Simulation summary

double perovskite Cs2NaScCl6 / r2SCAN+rVV10 / volume 28.2 Å³ per atom
HfNbC2 in P-3m1 / LDA (remark: doubtful: it includes the strain energy of another functional's geometry) / energy of formation -0.37 eV per atom
RbGeCl3 in P21/m / rev-vdW-DF2 / energy of formation -1.48 eV per atom
Cs2LiAgPo2 in P-4m2, #115 / r2SCAN+rVV10 / energy of formation -0.86 eV per atom
GdCd4In in F-43m, #216 / r2SCAN / volume 24.1 Å³ per atom
cubic perovskite BaRuO3 in Pm-3m / r2SCAN / energy of formation -2.01 eV per atom
Cs2LiMnCl6 in P42/mnm, #136 / PBE / density 3.18 g/cm³ / energy above competing phases 29 meV/atom / cohesive energy 3.17 eV/atom
antifluorite K2Te, +2% uniaxial strain along [001] / PBEsol (remark: without LO-TO splitting) / top optical phonon 112 cm⁻¹
cubic Na2S, at 6 GPa / HSE06 / calculated band gap 4.13 eV
Li4Fe4As3Bi in P4mm, #99, no spin / AM05 / calculated band gap 0.00 eV
PdSn in Pnma, (010) surface, 5.9 Å film / PBEsol / surface energy 1.21 J/m²
PbGaI5 in P4/n, #85 / r2SCAN+rVV10 / mean electron mass 0.73 electron masses
Hf3ZrSe8 in C2/m, #12, atomically thin sheet, 2 layers / SevenNet-0+D3(BJ) (machine-learned potential) / cleavage energy 0.47 J/m²
HfTaC2 in P4/mmm, 1 + 1 superlattice / PW91 / density of states within about 0.4 eV of the Fermi level 0.267 states/eV per atom / Drude plasma energy (mean over directions) 6.464 eV / Drude plasma energy (in the basal plane) 6.310 eV / Drude plasma energy (along c) 6.762 eV / resistivity times mean free path, ρλ (mean over directions) 9.887 10⁻¹⁶ Ω m² / resistivity times mean free path, ρλ (in the basal plane) 10.36 10⁻¹⁶ Ω m²
olivine-type Mg2SnS4 / r2SCAN / density 3.21 g/cm³ / energy above competing phases 10 meV/atom / cohesive energy 3.80 eV/atom [expt.: density = 3.237 g/cm³ (orthorhombic, single crystal, calculated from X-ray cell)]
Co7Ni3Ga4 in R3, #146, j: 0.0, double counting: fixed, kelvin: 600 / PBEsol+DMFT at 600 K with J = 0 eV and a fixed double counting / magnetic ions' share of the states at the poorer edge of the gap by DMFT, taken as 0 if there is no gap or a wide band sets it 0.0 %
RbSrAs in P-6m2, #187 / r2SCAN+rVV10 / net moment 0.00 μB per atom
LiCd2SbI2 in I-4m2 / r2SCAN+rVV10, with polar phonons by Feynman's polaron / mass of the electrons' large polaron 0.197 mₑ
YZnCCl in P-3m1, #164 / HSE06+D3 / calculated least direct gap 2.91 eV / density 4.97 g/cm³ / energy above competing phases 160 meV/atom
KAuH2 in I4/mcm / HSE06 / calculated least direct gap 2.72 eV
impurity atom of carbon in the Al10Ga26N36 lattice / VASP (PBE+U) / level above the valence edge 1.075 eV / log10 of the hole capture coefficient -7.46 cm³/s / DLTS peak temperature 498 K / luminescence energy 2.36 eV
CrB-type VB / r2SCAN / volume 9.0 Å³ per atom [expt.: volume = 9.16 Å³/atom (295 K, diffraction)]
L10 AuCu in P4/mmm, +0.5% biaxial strain in the (001) plane / PBEsol+D3(BJ) / volume 13.7 Å³ per atom [expt.: unstrained AuCu (P4/mmm): volume = 14.39 Å³/atom (diffraction)]
25 µm of 2H-GaN, doped to 2e15 cm⁻³ / PBEsol / energy above the binaries 0.0 meV per atom
CdTe, at 1.5 GPa / PBEsol / bulk modulus 48 GPa [expt.: CdTe (zincblende, F-43m) at ambient pressure: bulk modulus = 42.5 GPa (ultrasonic)]
Ba2SrI6 in Immm, #71 / r2SCAN+rVV10 / energy of formation -2.00 eV per atom
Rh2In2Pb in P-3m1, #164 / r2SCAN / net moment 0.00 μB per atom
CeRhSi in P213, #198 / r2SCAN / largest atomic moment 0.94 μB / magnetisation 0.00 T / size of the spin polarisation at Fermi level 0.0 % / lead of parallel spins over the best other order -2 meV per magnetic atom
BiSbS3, atomically thin sheet / PBE+D3 / calculated band gap 0.87 eV
GeBiGaS4 in I-4m2, #119, on the lattice of GeBiSbS4 / PBEsol (remark: doubtful: the gap is so narrow that the bands may be crossed or inverted) / calculated smallest direct gap 0.762 eV
LiMnGa2O5 in C2/m, #12, double counting: following, kelvin: 600 / PBEsol+DMFT at 600 K / magnetic ions' share of the states at the poorer edge of the gap by DMFT, taken as 0 if there is no gap or a wide band sets it 64 % / mean lasting moment of the Mn atoms by DMFT 3.9 μB
KAsF6 in P312, #149 / r2SCAN+rVV10 (remark: without LO-TO splitting) / top optical phonon 692 cm⁻¹ [expt.: KAsF6 (R-3): highest zone-centre phonon = 703 cm⁻¹ (powder, infrared absorption)]